Computed values

r2SCAN predicts that Mg<sub>2</sub>PtSn (Cmc2<sub>1</sub>) has an E<sub>form</sub> of -0.62 eV/atom.

r2SCAN gives CaPd4In (F-43m) an E<sub>form</sub> of -0.57 eV/atom.

HSE06 predicts that SiC<sub>2</sub>N<sub>4</sub> (Pn-3m) (remark: doubtful: two programs disagree under PBEsol) has an E<sub>form</sub> of -0.23 eV/atom.

r2SCAN predicts that VCu<sub>2</sub>Au (P4/nmm) has an E<sub>form</sub> of 0.00 eV/atom.

r2SCAN+rVV10 gives Pt(IO<sub>3</sub>)<sub>4</sub> (P-1) an E<sub>form</sub> of -0.34 eV/atom.

r2SCAN+rVV10 predicts that Rb<sub>2</sub>InP<sub>2</sub>S<sub>7</sub> (C2/m) has an E<sub>form</sub> of -0.85 eV/atom.

LDA predicts that K<sub>2</sub>Ti<sub>2</sub>F<sub>4</sub>Br<sub>3</sub>Cl (I4mm) (remark: doubtful: it includes the strain energy of another functional's geometry) has an E<sub>form</sub> of -2.74 eV/atom.

GAM gives Rb<sub>2</sub>AuBr (R-3m) an E<sub>form</sub> of -1.08 eV/atom.

WC gives Mn2CoCd (F-43m) (remark: not the ground state; doubtful: it includes the strain energy of another functional's geometry) an E<sub>form</sub> of 0.43 eV/atom.

r2SCAN predicts that Zr<sub>11</sub>PdAu<sub>3</sub>C<sub>10</sub> (P-3) has an E<sub>form</sub> of -0.86 eV/atom.

MS0 gives SrNb<sub>2</sub>Se<sub>6</sub> (C2/m) (remark: doubtful: it includes the strain energy of another functional's geometry) an E<sub>form</sub> of -0.89 eV/atom.

PET-MAD-S 1.6 (machine-learned potential) predicts that CaZnAl (P-62m) has an E<sub>form</sub> of -0.33 eV/atom.

r2SCAN+rVV10 predicts that C<sub>6</sub>H<sub>6</sub>CdCl<sub>2</sub>N<sub>4</sub> (P2<sub>1</sub>/c) has an E<sub>form</sub> of -0.28 eV/atom.

r2SCAN predicts that a configurationally random alloy of Cu<sub>1.9</sub>In<sub>0.1</sub>O (Pn-3m) (remark: The cell didn't keep the structure that is given, since its atoms moved up to 1.3 Å from their sites, so its values are those of a distorted form) has an E<sub>form</sub> of -0.48 eV/atom.

r2SCAN gives Ba<sub>2</sub>MgSb<sub>2</sub>O<sub>8</sub> (C2/m) an E<sub>form</sub> of -2.32 eV/atom.

r2SCAN predicts that Na<sub>7</sub>Sr<sub>8</sub>Mg<sub>9</sub> (P-3m1) has an E<sub>form</sub> of -0.04 eV/atom.

r2SCAN gives K<sub>2</sub>RuOs<sub>3</sub>O<sub>12</sub> (C2) an E<sub>form</sub> of -1.30 eV/atom.

r2SCAN+rVV10 gives C<sub>6</sub>H<sub>12</sub>Cl<sub>2</sub>CuN<sub>4</sub>O<sub>4</sub> (P2<sub>1</sub>/c) an E<sub>form</sub> of -0.57 eV/atom.

r2SCAN gives Ti2Cr4Zn3C3 (C2/c) an E<sub>form</sub> of -0.29 eV/atom.

r2SCAN+rVV10 predicts that BiCl<sub>3</sub> (Pnma) (spin-restricted) has an E<sub>form</sub> of -1.22 eV/atom. Experimentally, BiCl3 (phase not stated) has a formation enthalpy of -379 kJ/mol (298 K).

PBEsol predicts that Zr<sub>4</sub>InO<sub>2</sub>Se (P-6m2) has an E<sub>form</sub> of -1.63 eV/atom.

SCAN gives LiZnP (F-43m) an E<sub>form</sub> of -0.63 eV/atom.

r2SCAN predicts that YRuBeB (Pna21) has an E<sub>form</sub> of -0.49 eV/atom.

HSEsol gives ReO3-type ScF<sub>3</sub> an E<sub>form</sub> of -4.22 eV/atom. When it is measured, the formation enthalpy is -1629 kJ/mol (298.15 K, fluorine calorimetry).

PBEsol gives Na<sub>4</sub>GaCl<sub>5</sub> (C2/m) an E<sub>form</sub> of -1.60 eV/atom.

rVV10 predicts that TiCu<sub>3</sub>Ga<sub>4</sub> (P4/mmm) (remark: doubtful: it includes the strain energy of another functional's geometry) has an E<sub>form</sub> of -0.09 eV/atom.

r2SCAN gives Ti3Ga (Pmmn) an E<sub>form</sub> of -0.34 eV/atom.

r2SCAN predicts that PbCd(CO3)2 (R-3) has an E<sub>form</sub> of -1.48 eV/atom.

r2SCAN+rVV10 gives LiCu2TaSe4 (P-42m) an E<sub>form</sub> of -0.75 eV/atom.

r2SCAN predicts that Ca<sub>3</sub>MgTe<sub>4</sub>O<sub>16</sub> (P2) has an E<sub>form</sub> of -1.89 eV/atom.

PET-OMAD-S (machine-learned potential) predicts that Ca<sub>2</sub>MgAu (P4/mmm) has an E<sub>form</sub> of -0.43 eV/atom.

PBE0 predicts that trippkeite CuAs<sub>2</sub>O<sub>4</sub> has an E<sub>form</sub> of -1.10 eV/atom.